DFT results

formula; symmetry; system; method; remark; result; experimental value
Ca4TiN4; P-1; Li on Ca's site, site 2i at 0.26 0.77 0.52; DD-RSH-CAM; -; "(0/-) acceptor level above the valence band 0.82 eV; (0/-) acceptor level below the conduction band 2.02 eV"; -
cubic ZnS(100) on top of perovskite YScO3(100), lattice match 2; -; -; r2SCAN+rVV10; -; "ideal work of separation (W_sep) 0.924 J m⁻²; minimum atom–atom distance between film and substrate 1.95 Å; interface dipole potential step ΔV 1.01 eV"; -
tetragonal CaPd5In2; I4/mmm; -; DFT (r2SCAN); -; E_f -0.58 eV atom⁻¹; -
Y2GeWO8; I-4; -; DFT (r2SCAN); -; "energy above the hull (EAH) 0.0 meV atom⁻¹; cohesive energy Ec 6.54 eV atom⁻¹; mass density 6.52 g/cm³; formation enthalpy with spin-orbit coupling -2.968 eV atom⁻¹"; -
NbW5Mo2; I4/mmm; -; DFT (r2SCAN); metallic, and in good metals electrons carry most of the heat; "electronic part of the thermal conductivity at 300 K derived from the electrical resistivity via the W–F law 160 W m-1 K-1; B/G ratio 2.13; longitudinal wave velocity 5.51 km s⁻¹; transverse sound velocity 2.96 km s⁻¹; mean acoustic wave velocity 3.31 km s⁻¹; θD 390 K; κ_min 1.0 W m-1 K-1"; -
InAl2As3; Imm2; -3.6% biaxial strain in the (001) plane, other dimensions held; PET-MAD-S 1.6 (machine-learned potential); -; "strain energy per atom 30.26 meV atom⁻¹; mean biaxial stress (tension positive) -5.926 GPa"; -
inverse spinel magnesium orthotitanate; Imma; -; DFT (PBEsol); without LO-TO splitting; top zone-centre optical mode 686 cm^-1; Mg2TiO4 (alloy, Fd-3m): highest zone-centre phonon = 728 cm⁻¹ (Raman spectroscopy)
tetragonal Ag2Au; I4/mmm; on the lattice of Pd2Au; DFT (PBEsol); -; "electronic DOS in a window of about ±0.2 eV centered on the Fermi energy 0.267 states/eV per atom; avg. Fermi velocity vF 11.90 10⁵ m/s"; -